Computed values

We ran r²SCAN+rVV10 on AgPbI3 in P21/m and found that its shear modulus is 6 GPa and its Young's modulus is 15 GPa.

We ran r²SCAN+rVV10 on Nd3CNCl2 in Cm and found that its shear modulus is 24.5 GPa and its Young's modulus is 62.5 GPa.

When HfNiSi in Pnma is calculated with DFT (r2SCAN), the shear modulus is 114.9 GPa and the Young's modulus is 285 GPa.

We ran DFT (r2SCAN) on wurtzite BeO in P63mc and found that its shear modulus is 167 GPa and its Young's modulus is 402 GPa. Experimentally, BeO (P63mc) has a shear modulus of 168 GPa (isotropic average of measured elastic constants) and a Young's modulus of 345 GPa.